Computed values

According to r2SCAN, tetragonal Y4La (No. 87) has an ω_p of 2.27 eV, a Fermi velocity v_F (rms) of 2.32 ×10⁵ m/s, a ρ·λ of 23.6 ×10⁻¹⁶ Ω m², a lowest plasma frequency ω_p of 1.96 eV, a largest intraband plasma frequency of 2.80 eV and a resistivity–mean free path product along the best axis of 15.6 ×10⁻¹⁶ Ω m².
At the HSE06+SOC level, holes in BiAlO3 (Pmc21) shows a largest ratio of power factor to scattering time at 300 K with a thermopower of at least 100 μV/K in magnitude of 3.4 ×10¹⁰ W/(m K² s).
According to r2SCAN+U, tetragonal NbRhNiO6 (No. 102) has an electron effective mass of 3.70 mₑ.
At the HSE06 level, a missing zinc atom next to hydrogen in an interstitial position (V_Zn–H_i) in cubic ZnS (remark: the host may rearrange around v_Zn–H_i(+1); the host may rearrange around v_Zn(+1)) shows a binding energy (p-type limit, E_F = E_v, positive means attraction) of 1.32 eV.
According to vdW-DF3-opt1, tetragonal CdSiN2 (No. 122) has a heat of formation of -0.73 eV atom⁻¹.
At the r2SCAN+rVV10 level, ML GaTe/Rh(110) (remark: the sheet didn't stay whole) shows an energy per unit area to separate the interface into unrelaxed slabs of 2.05 J m⁻², an interlayer spacing at the contact of 2.01 Å and a contact work function of 4.54 eV.
At the PET-MAD-S 1.6+D3(BJ) (machine-learned potential) level, triclinic C16H10O4S10 (No. 2) (at 2 GPa) shows a mean atomic volume of 11.7 Å^3/atom. In experiments on C16H10O4S10 (P-1) at ambient pressure, the volume is 13.41 Å³/atom (110 K, diffraction).
At the r2SCAN level, tetragonal In6Ho11Ge4 (No. 139) shows a heat of formation of -0.81 eV atom⁻¹.